GaBAsSb (R3m, No. 160); MACE-MPA-0 (machine-learned potential); ΔEf 0.09 eV atom⁻¹
IrZrGe (Pnma, No. 62); r²SCAN; total magnetic moment per atom 0.00 μB per atom
ordered In0.5Al0.5Sb (P3m1, No. 156), +1% equibiaxial strain in (0001); GW (G₀W₀@PBE); calculated band gap 0.88 eV
NaO3Br (R3m, No. 160); PBEsol; lowest q = 0 optical phonon frequency ν_opt (minus sign if imaginary) -56.64 1/cm; mean electronic dielectric constant ε∞ 3.086; polarization-averaged long-wavelength refractive index 1.757; ne − no -0.137 [lab value: NaO3Br (cubic, P213): refractive index = 1.6168 (at 589 nm)]
Li2HF3 (R-3m, No. 166); PBE; total magnetic moment per atom 0.00 μB per atom
HgCaB4O8 (P-1, No. 2); r²SCAN; total magnetic moment per atom 0.00 μB per atom
ordered CsI0.25Cl0.75 (Im-3m, No. 229); LDA; ΔEf -2.06 eV atom⁻¹
CuLiK2F6 (Fm-3m, No. 225); HSE06; calculated lowest direct bandgap 4.06 eV; theoretical density 3.45 g/cm^3
NiSr (P6_3/mmc, No. 194), double counting: fixed, kelvin: 600; PBEsol+DMFT at 600 K with a fixed double counting; magnetic-ion character at the poorer band edge in DMFT, set to 0 if gapless or if a wide band determines the gap 0.0 %
I-aurous bromide (I4_1/amd, No. 141); DD-r2SCANH with spin-orbit coupling; calculated band gap 2.74 eV
BaI2·H2O (Pnma, No. 62); r2SCAN+rVV10; theoretical density 4.62 g/cm^3; energy relative to competing phases -14 meV/atom; cohesive energy of the solid 3.73 eV atom⁻¹
ThRhH6 (R-3m); PBEsol; lowest zone-center optical phonon frequency 91 1/cm; highest zone-centre vibrational wavenumber excluding the longitudinal-optical (LO) shift 1753 1/cm
Ba2NCl (R-3m, No. 166); HSE06; calculated band gap 1.94 eV
SrCo2Al9 (P6/mmm); r²SCAN; total magnetic moment per atom 0.00 μB per atom
L10 titanium monoaluminide, pressurized to 6 GPa; PBEsol; lowest q = 0 optical phonon frequency ν_opt (minus sign if imaginary) 289.0 1/cm; basal-plane resistivity due to electron-phonon scattering at 300 K 15.12 μΩ-cm; phonon contribution to the c-axis resistivity at 300 K 28.00 μΩ-cm; λep 0.430; electron mean free path (EMFP) at 300 K 5.454 nm [lab value: TiAl (phase not stated) at ambient pressure: resistivity = 48.5 μΩ cm (fused sample)]
Li4CrSbO6 (C2); r²SCAN; theoretical density 4.50 g/cm^3; energy relative to competing phases -13 meV/atom; cohesive energy of the solid 4.62 eV atom⁻¹
HgAg (P-3m1, No. 164); r²SCAN; theoretical density 12.32 g/cm^3; cohesive energy of the solid 1.60 eV atom⁻¹; D(EF) 0.229 per eV per atom
BeZr4C4 (P3m1, No. 156); r²SCAN; theoretical density 6.36 g/cm^3; energy relative to competing phases 32 meV/atom; cohesive energy of the solid 7.21 eV atom⁻¹; D(EF) 0.16 per eV per atom
BiPdBa (P-6m2, No. 187); r²SCAN; pressure coefficient of the highest zone-center phonon frequency 4.59 cm⁻¹ per GPa; mode Grüneisen parameter γi for the highest zone-centre optical mode 1.35; pressure coefficient of the highest-frequency Raman mode 4.59 cm⁻¹ per GPa; min. mode Gruneisen parameter at Γ (wavenumbers over 50 cm⁻¹) 1.35; bulk modulus B under hydrostatic conditions 45 GPa; highest zone-centre vibrational wavenumber excluding the longitudinal-optical (LO) shift 154 1/cm
BAlP2 (P3m1, No. 156); PBEsol (remark: without LO-TO splitting); highest optical phonon frequency at Γ 695 1/cm
LiNaS (F-43m, No. 216); PBEsol (remark: doubtful); Grüneisen parameter at 300 K 1.503
Mn3Sr4O8Cl2 (I4/mmm, No. 139); r²SCAN; cell volume per atom 14.1 Å3/atom [lab value: volume = 14.16 Å³/atom (diffraction)]
3R-MoSSe, sheet, 1 ML; PBE+D3(BJ); cleaving energy 0.57 J/m2
L12 PtPd3; r²SCAN; cell volume per atom 15.0 Å3/atom
LuBi2S4Cl (C2/m); r²SCAN; cell volume per atom 24.4 Å3/atom
indium mononitride, +3% equibiaxial strain in (0001); PBEsol; perpendicular strain ε⊥ along the (0001) normal -2.502 %
PaBiO4 (I4_1/amd, No. 141); r2SCAN+rVV10; total magnetic moment per atom 0.00 μB per atom
potassium cuprate(III) (Cmcm, No. 63); r²SCAN; ΔEf -1.14 eV atom⁻¹
inverse perovskite AlSc3N; PBEsol; cell volume per atom 16.7 Å3/atom
BeLiAs (R3m, No. 160); r²SCAN; theoretical density 3.62 g/cm^3; energy relative to competing phases 40 meV/atom; cohesive energy of the solid 3.29 eV atom⁻¹ [lab value: BeLiAs (ZrSiS type, P4/nmm): density = 3.41 g/cm³ (single crystal)]
VWGe2Si2 (P4/mmm, No. 123); PBEsol; cell volume per atom 13.7 Å3/atom
VWSi4 (P4/mmm); PET-OMAD-S (machine-learned potential) (remark: without LO-TO splitting); highest optical phonon frequency at Γ 422 1/cm